Table 4. First ionization energy of some elements
Element	IE (eV)
V	6.75
Cr	6.77
Mn	7.43
Fe	7.90
Co	7.88
Ni	7.64
Cu	7.73
Zn	9.39
Ga	6.00
Ge	7.90